compound; symmetry; system; functional; remark; result; measured
CsAu; Pm-3m; +1% biaxial strain in the (001) plane, other dimensions held; PBEsol+D3; -; calculated smallest direct gap 1.207 eV; -
zinc-blende indium phosphide; F4̄3m; uniaxial strain ∥ [111]: -1%; GFN1-xTB (tight binding); without LO-TO splitting; highest zone-center phonon 337 cm-1; unstrained InP (zinc blende, F-43m): highest zone-centre phonon = 302 cm⁻¹ (confocal micro-Raman)
orthorhombic BiRhSc; Pnma; -; r2SCAN meta-GGA; -; volume 20.6 Å³/atom; -
rhombohedral TaNa₃SeS₃; R3m; -; r2SCAN meta-GGA; -; "density 3.72 g/cm³; cohesive energy 4.11 eV/atom"; -